Simulation summary

We ran DFT-PBEsol on CaPdBN (P4/nmm) and found that its incompressibility is 133 GPa.
We ran DFT-r2SCAN on Rb2Cr2O7 (rubidium dichromate) (C2/c) and found that its incompressibility is 20 GPa.
When Ho2CuSb4 (P-4m2) is calculated with r²SCAN+rVV10, the incompressibility is 77 GPa.
We ran DFT-PBEsol on SrCaFeH6 (F-43m) and found that its incompressibility is 59 GPa.
When α-sodium aluminate (R-3m) is calculated with DFT-r2SCAN, the incompressibility is 150 GPa.
In the lab, LiYF4 (I41/a) shows a bulk modulus of 81 GPa (Voigt average of ultrasonic elastic constants). We ran DFT-PBEsol on scheelite yttrium lithium fluoride and found that its incompressibility is 84 GPa.
When ScMgZr (I4mm) is calculated with DFT-r2SCAN, the incompressibility is 60 GPa.
We ran DFT-r2SCAN on NaGe3P3 (Pmc21) and found that its incompressibility is 33 GPa.
We ran r²SCAN+rVV10 on LiZn8GaSe2S8 (P21) and found that its incompressibility is 70 GPa.
We ran DFT-r2SCAN on Sr2GaSn2 (C2/m) and found that its incompressibility is 38 GPa.
When trigonal Ge5Sb2Te8 is calculated with r²SCAN+rVV10, the incompressibility is 41 GPa.
We ran r²SCAN+rVV10 on Ba2MnS4 (I4/mmm) and found that its incompressibility is 55 GPa.
In experiments on MgAl2O4 (Fd-3m), the bulk modulus is 197 GPa (spinel). We ran AM05 on magnesium aluminate spinel and found that its incompressibility is 187 GPa.
We ran PET-OMat-S (machine-learned potential) on WCrNi6 (Pmm2) and found that its incompressibility is 211 GPa.
When La2MnIr4P3 (P-4m2) is calculated with DFT-r2SCAN, the incompressibility is 180 GPa.
We ran DFT-r2SCAN on PrFeSi2 (Cmcm) and found that its incompressibility is 102 GPa.
When NiSnSe (Pca21) is calculated with DFT-r2SCAN, the incompressibility is 99 GPa.
We ran DFT-r2SCAN on K2Au3 (Immm) and found that its incompressibility is 40 GPa.
We ran r²SCAN+rVV10 on TaRu2 (I4/mmm) and found that its incompressibility is 285 GPa.
When LiY2Cr3O6(CO3)2 (P-1) is calculated with DFT-r2SCAN, the incompressibility is 79 GPa.
We ran DFT-r2SCAN on Cu8Ag (I4/mmm) and found that its incompressibility is 153 GPa.
We ran DFT-r2SCAN on ScRhGa5 (P4/mmm) and found that its incompressibility is 104 GPa.
When Cr3Mn3P2 (C2) is calculated with DFT-r2SCAN, the incompressibility is 74 GPa.
We ran DFT-r2SCAN on CrRh3 (P63/mmc) and found that its incompressibility is 233 GPa.
We ran DFT-PBEsol on Cd3LaZr2 (P4/mmm) and found that its incompressibility is 79 GPa.
We ran EAM (force field) on Ti2Pt3 (C2/m) and found that its incompressibility is 192 GPa.
We ran DFT-PBEsol on Y2AlSi (Amm2) and found that its incompressibility is 81 GPa.
When CaAuAgIn (F-43m) is calculated with PET-OMAD-S (machine-learned potential), the incompressibility is 69 GPa.
We ran MACE-MPA-0 (machine-learned potential) on Ba5Sb2OS (P4/mmm) and found that its incompressibility is 32 GPa.
We ran PET-MAD-S 1.6 (machine-learned potential) on ScGeTe (P4/nmm) and found that its incompressibility is 66 GPa.
We ran DFT-r2SCAN on V12PtSi3 (Pmmm) and found that its incompressibility is 215 GPa.
We ran DFT-r2SCAN on Cs4IrO4 (C2/m) and found that its incompressibility is 27 GPa.